Simulation summary

r²SCAN+U gives Fe3BO6 [Pnma] (at 600 K) a lattice thermal conductivity κ_L in the a direction of 3.2 W m-1 K-1, a κ_L,b of 3.8 W m-1 K-1 and a κ_L,c of 3.8 W m-1 K-1.

HSE06 + spin-orbit coupling predicts that holes in SrYAgSe3 [Cmcm] has a thermopower at 300 K for a doping level of 1e+18 cm⁻³ of 440 μV/K, a thermopower at 300 K for a doping level of 1e+19 cm⁻³ of 252 μV/K, a thermopower at 300 K for a doping level of 1e+20 cm⁻³ of 117 μV/K and a thermopower at 300 K for a doping level of 1e+21 cm⁻³ of 36 μV/K.

r²SCAN+rVV10 with HSE06 band edges predicts that TiCoSb (110) covered by orthorhombic CaSnO3 (001) has a valence-band offset (CaSnO3 minus TiCoSb) of -3.26 eV and a conduction-band offset (CaSnO3 minus TiCoSb) of -0.453 eV.

r²SCAN gives BaIn3 [Cmcm] a R at λ = 450 nm of 66 %, a R at λ = 550 nm of 67 %, a R at λ = 633 nm of 63 % and a R at λ = 650 nm of 62 %.

r²SCAN+rVV10 predicts that amorphous Zr77Si23 oxide (remark: a learned potential made the glass) has a density (d) of 4.712 g/cm³, a Young's modulus of elasticity of 123.035 GPa, an avg. CN of cations of 5.813, a mean bond length of 2.049 Å and a formation energy per atom of -3.479 eV atom⁻¹.

r²SCAN predicts that amorphous Ta0.45Nb0.31Hf0.18Al0.06Ox (remark: a learned potential made the glass) has a static dielectric constant of 19.351.

r²SCAN gives a (010)-oriented surface of TiSc2O5 [Cmc2_1] (O-terminated, with O and ScTi beneath) an occupied surface-state level above the bulk VBM of 0.45 eV and a directionally averaged tensile surface stress of -0.3 N/m.

r²SCAN predicts that CuYCaSe2S [Cmcm] has a per-atom electron population of the occupied Y(4d) states of 1.9, a per-atom electron population of the occupied Cu(3d) states of 9.7, an occupied Cu 3d band center relative to the valence band maximum of -2.00 eV, a per-atom electron population of the occupied Se(4p) states of 4.9, an occupied Se 4p band center relative to the valence band maximum of -2.66 eV and a per-atom electron population of the occupied S(3p) states of 5.0.

HSE06 gives BaNiS3 [P63/mmc] (remark: doubtful) a theoretical band-gap energy of 0.63 eV.

r²SCAN+rVV10 predicts that SrBaGeS4 [P2_1/m] (remark: has imaginary modes) has a largest imaginary phonon frequency of -29 cm^-1, a highest phonon frequency ω_max of 439 cm^-1 and a maximum ω_LO(Γ) of 439 cm^-1.

r²SCAN gives KCO2N6 [P-1] a hole effective mass at 6° from [101] of 1.6 m₀ and an effective mass of holes at 29° to the a-axis of 3.9 m₀.

HSE06 gives ordered MoSi0.5Ge1.5 [C2] (remark: doubtful: it includes the strain energy of another functional's geometry) a formation energy from the elements of -0.14 eV atom⁻¹.

r²SCAN+rVV10 predicts that wolframite-type NiMoO4 [P2/c] (remark: not the ground state) has a largest on-site spin moment of 1.669 Bohr magnetons. Measurements on NiMoO4 (C2/m) find an ordered moment of 1.45 μB (for Ni, 1.5 K, neutron powder diffraction).

r²SCAN+rVV10 gives ordered Ba0.5Sr0.5Zn [R3m] (remark: metallic, and in good metals electrons carry most of the heat) a ratio of bulk modulus to shear modulus of 2.23, a speed of longitudinal sound waves of 2.56 km/s, a transverse sound velocity of 1.35 km/s, an average sound velocity of 1.51 km/s, a T_Debye of 136 K and a κ_ph,min of 0.27 W m-1 K-1.

r²SCAN predicts that CoTaLa [P4/nmm] has a formation energy from the elements of -0.03 eV atom⁻¹.

HISS gives NiSi2 [Fm-3m] (-2.25% biaxial strain in the (110) plane, other dimensions held) a lowest optical-branch frequency at the BZ center (negative for an imaginary mode) of 348.0 cm^-1.